Calculations on ScNiIr2B in P4/mmm, #123 with r2SCAN meta-GGA yield a hull distance of 62 meV atom⁻¹, a cohesive energy Ec of 6.51 eV atom⁻¹, a density of states at the Fermi level of 0.12 per eV per atom, a γ_bare of 1.35 mJ/(mol K²), a crystal density of 12.54 g/cm^3 and a SOC-corrected formation energy of -0.661 eV atom⁻¹.

Calculations on ordered Hg0.75Cd0.25S in Pmn21, #31 with r2SCAN+rVV10 yield a constant-volume heat capacity (Cv, 50 K) of 21.2 J/(mol K), a constant-volume heat capacity (Cv, 100 K) of 32.4 J/(mol K), a constant-volume heat capacity (Cv, 200 K) of 43.4 J/(mol K), a constant-volume heat capacity (Cv, 298 K) of 46.8 J/(mol K), a constant-volume heat capacity (Cv, 600 K) of 49.0 J/(mol K) and a constant-volume heat capacity (Cv, 1000 K) of 49.6 J/(mol K).

Calculations on AgAuIn4 in P4/mmm, #123 with DFT (PBEsol) yield an isotropically averaged linear thermal expansion coefficient (TEC) at 300 K of 20.34 ppm/°C, a mode-averaged Grüneisen parameter at T = 300 K of 2.113, a CP(T = 300 K) of 154.02 J/(mol K) and an entropy at 298.15 K of 281.28 J/(mol K).

Calculations on W4Cr9 in R-3m, #166 with r2SCAN meta-GGA yield a hull distance of 255 meV atom⁻¹, a cohesive energy Ec of 4.61 eV atom⁻¹, a density of states at the Fermi level of 0.66 per eV per atom, a γ_bare of 20.2 mJ/(mol K²), a crystal density of 11.81 g/cm^3 and a SOC-corrected formation energy of 0.257 eV atom⁻¹.

Calculations on MgSc2Fe in P4/mmm, #123 with PBEsol+DMFT yield a Sommerfeld parameter γ of 5.064 mJ/(mol K²).

With r2SCAN meta-GGA, we obtain for gadolinium hafnate (Gd2Hf2O7) in C2/m, #12 a constant-volume heat capacity (Cv, 50 K) of 48 J/(mol K), a constant-volume heat capacity (Cv, 100 K) of 110 J/(mol K), a constant-volume heat capacity (Cv, 200 K) of 182 J/(mol K), a constant-volume heat capacity (Cv, 298 K) of 219 J/(mol K), a constant-volume heat capacity (Cv, 600 K) of 256 J/(mol K) and a constant-volume heat capacity (Cv, 1000 K) of 267 J/(mol K). When Gd2Hf2O7 (Fd-3m) is measured, the heat capacity is 224.2 J/(mol K) (298.15 K, adiabatic calorimetry).

Calculations on potassium metal (K) in Im-3m, #229 with r2SCAN meta-GGA yield a hull distance of 0.0 meV atom⁻¹, a cohesive energy Ec of 0.85 eV atom⁻¹, a density of states at the Fermi level of 0.72 per eV per atom, a γ_bare of 1.70 mJ/(mol K²) and a crystal density of 0.85 g/cm^3. In experiments on it, the cohesive energy is 21.5 kcal/mol (bcc, heat of sublimation), the Sommerfeld coefficient is 2.08 mJ/(mol K²) (low temperature) and the density is 860 kg/m³ (at STP).

With r2SCAN meta-GGA, we obtain for LaIrF7 in P21/c, #14 a constant-volume heat capacity (Cv, 50 K) of 49.5 J/(mol K), a constant-volume heat capacity (Cv, 100 K) of 106.2 J/(mol K), a constant-volume heat capacity (Cv, 200 K) of 163.8 J/(mol K), a constant-volume heat capacity (Cv, 298 K) of 189.0 J/(mol K), a constant-volume heat capacity (Cv, 600 K) of 214.2 J/(mol K) and a constant-volume heat capacity (Cv, 1000 K) of 220.5 J/(mol K).

With r2SCAN meta-GGA, we obtain for TiCu4Zn in F-43m, #216 a hull distance of 58 meV atom⁻¹, a cohesive energy Ec of 3.69 eV atom⁻¹, a density of states at the Fermi level of 0.26 per eV per atom, a γ_bare of 3.66 mJ/(mol K²) and a crystal density of 7.95 g/cm^3.

Calculations on TiCo6Ge6 in P6/mmm, #191 with PBEsol+DMFT yield a Sommerfeld parameter γ of 28.65 mJ/(mol K²).

Calculations on BaIr2Sb2 in P21/m, #11 with r2SCAN meta-GGA yield a hull distance of 50 meV atom⁻¹, a cohesive energy Ec of 4.85 eV atom⁻¹, a density of states at the Fermi level of 0.50 per eV per atom, a γ_bare of 5.85 mJ/(mol K²), a crystal density of 10.93 g/cm^3 and a SOC-corrected formation energy of -0.561 eV atom⁻¹.

With r2SCAN+rVV10, we obtain for C3H5N9 in P-1, #2 a phonon entropy at 50 K of 22 J/(mol K), a phonon entropy at 100 K of 60 J/(mol K), a phonon entropy at 200 K of 122 J/(mol K), a phonon entropy at 298 K of 178 J/(mol K), a phonon entropy at 600 K of 328 J/(mol K) and a phonon entropy at 1000 K of 484 J/(mol K).

With r2SCAN+U, we obtain for Sc2Ti4O9 in Cc, #9 a constant-volume heat capacity (Cv, 50 K) of 20 J/(mol K), a constant-volume heat capacity (Cv, 100 K) of 88 J/(mol K), a constant-volume heat capacity (Cv, 200 K) of 219 J/(mol K), a constant-volume heat capacity (Cv, 298 K) of 285 J/(mol K), a constant-volume heat capacity (Cv, 600 K) of 348 J/(mol K) and a constant-volume heat capacity (Cv, 1000 K) of 364 J/(mol K).

With PBEsol+DMFT, we obtain for the Rh2Co3 (101) surface in I4/mmm, #139 (thickness t = 7.7 Å) a Sommerfeld parameter γ of 81.80 mJ/(mol K²).

With r2SCAN meta-GGA, we obtain for MoCrP2 in P63/mmc, #194 a hull distance of 14 meV atom⁻¹, a cohesive energy Ec of 4.60 eV atom⁻¹, a density of states at the Fermi level of 0.31 per eV per atom, a γ_bare of 2.92 mJ/(mol K²) and a crystal density of 6.07 g/cm^3.

With PBEsol+DMFT, we obtain for TaCo2Al in Fm-3m, #225 ((001) plane strained biaxially by -2.25%) a Sommerfeld parameter γ of 22.912 mJ/(mol K²).

With r2SCAN meta-GGA, we obtain for Ag2BrF2 in Immm a hull distance of 4 meV atom⁻¹, a cohesive energy Ec of 2.75 eV atom⁻¹, a density of states at the Fermi level of 0.49 per eV per atom, a γ_bare of 5.80 mJ/(mol K²) and a crystal density of 5.54 g/cm^3.

With PBEsol+DMFT at 600 K with a fixed double counting, we obtain for ZrTi3Mn4Fe4 in P-4m2, #115 (double counting: fixed, bands: pbesol, kelvin: 600) a magnetic-ion contribution to the states at the poorer edge of the DMFT gap (0 if there is no gap or a wide band sets it) of 0.00 % and an electronic heat capacity coefficient by DMFT of 103 mJ/(mol K²).

Calculations on Zn2ScSbO6 in R3 with r2SCAN meta-GGA yield a phonon entropy at 50 K of 11 J/(mol K), a phonon entropy at 100 K of 46 J/(mol K), a phonon entropy at 200 K of 125 J/(mol K), a phonon entropy at 298 K of 193 J/(mol K), a phonon entropy at 600 K of 344 J/(mol K) and a phonon entropy at 1000 K of 465 J/(mol K).

With r2SCAN meta-GGA, we obtain for Hf3Tc2In in P4/mmm a hull distance of 0.0 meV atom⁻¹, a cohesive energy Ec of 6.17 eV atom⁻¹, a density of states at the Fermi level of 0.45 per eV per atom, a γ_bare of 6.42 mJ/(mol K²), a crystal density of 12.49 g/cm^3 and a SOC-corrected formation energy of -0.512 eV atom⁻¹.

Calculations on Y3Mg2Au3 in P63/mcm, #193 with r2SCAN meta-GGA yield a hull distance of 27 meV atom⁻¹, a cohesive energy Ec of 4.02 eV atom⁻¹, a density of states at the Fermi level of 0.66 per eV per atom, a γ_bare of 12.40 mJ/(mol K²), a crystal density of 8.12 g/cm^3 and a SOC-corrected formation energy of -0.798 eV atom⁻¹.

With PBEsol+DMFT, we obtain for dimanganese nitride (Mn2N) in P63/mmc, #194 (+3.6% biaxial strain parallel to (0001), zero out-of-plane strain) a Sommerfeld parameter γ of 11.400 mJ/(mol K²).

Calculations on Sc6In2CN in Fm-3m, #225 with PET-OMAD-S (machine-learned potential) yield an isotropically averaged linear thermal expansion coefficient (TEC) at 300 K of 7.595 ppm/°C, a mode-averaged Grüneisen parameter at T = 300 K of 1.157, a CP(T = 300 K) of 219.3 J/(mol K) and an entropy at 298.15 K of 258.2 J/(mol K).

With r2SCAN meta-GGA, we obtain for ordered YIn0.25Al0.75 in P4/mmm, #123 a hull distance of 57 meV atom⁻¹, a cohesive energy Ec of 4.18 eV atom⁻¹, a density of states at the Fermi level of 0.33 per eV per atom, a γ_bare of 1.56 mJ/(mol K²) and a crystal density of 4.74 g/cm^3.

Calculations on HfFeIrZn in F-43m, #216 with PBEsol+DMFT yield a Sommerfeld parameter γ of 31.516 mJ/(mol K²).

With PBEsol+DMFT, we obtain for a film with its surfaces parallel to the (110) planes of Co2AlSi (roughly 8 angstroms thick, using the ordered phase's crystallographic axes, outermost aluminum atoms replaced by gallium) a Sommerfeld parameter γ of 17.200 mJ/(mol K²).

With DFT (PBEsol), we obtain for GaAlAsN in P3m1 an entropy at 298.15 K of 99.20 J/(mol K).

Calculations on InGaPAs in Pmm2 with PET-OMAD-S (machine-learned potential) yield a lowest optical-branch frequency at the BZ center (negative for an imaginary mode) of 65.55 cm^-1, an isotropically averaged linear thermal expansion coefficient (TEC) at 300 K of 4.872 ppm/°C, a mode-averaged Grüneisen parameter at T = 300 K of 0.590, a CP(T = 300 K) of 92.28 J/(mol K) and an entropy at 298.15 K of 134.04 J/(mol K).

With r2SCAN meta-GGA, we obtain for Ti2RuIr in Fm-3m, #225 a hull distance of 35 meV atom⁻¹, a cohesive energy Ec of 6.56 eV atom⁻¹, a density of states at the Fermi level of 0.95 per eV per atom, a γ_bare of 9.00 mJ/(mol K²), a crystal density of 11.06 g/cm^3 and a SOC-corrected formation energy of -0.866 eV atom⁻¹.

With r2SCAN meta-GGA, we obtain for Nb3IrN in Cmcm, #63 a hull distance of 62 meV atom⁻¹, a cohesive energy Ec of 7.05 eV atom⁻¹, a density of states at the Fermi level of 0.71 per eV per atom, a γ_bare of 8.40 mJ/(mol K²), a crystal density of 10.96 g/cm^3 and a SOC-corrected formation energy of -0.810 eV atom⁻¹.

With r2SCAN meta-GGA, we obtain for IrPt2 in I4/mmm, #139 a hull distance of 82 meV atom⁻¹, a cohesive energy Ec of 6.08 eV atom⁻¹, a density of states at the Fermi level of 1.74 per eV per atom, a γ_bare of 12.27 mJ/(mol K²), a crystal density of 21.58 g/cm^3 and a SOC-corrected formation energy of 0.077 eV atom⁻¹.

Calculations on SrPtGe3 in I4mm, #107 with r2SCAN meta-GGA yield a hull distance of 0.0 meV atom⁻¹, a cohesive energy Ec of 4.48 eV atom⁻¹, a density of states at the Fermi level of 0.30 per eV per atom, a γ_bare of 3.50 mJ/(mol K²), a crystal density of 8.07 g/cm^3 and a SOC-corrected formation energy of -0.651 eV atom⁻¹.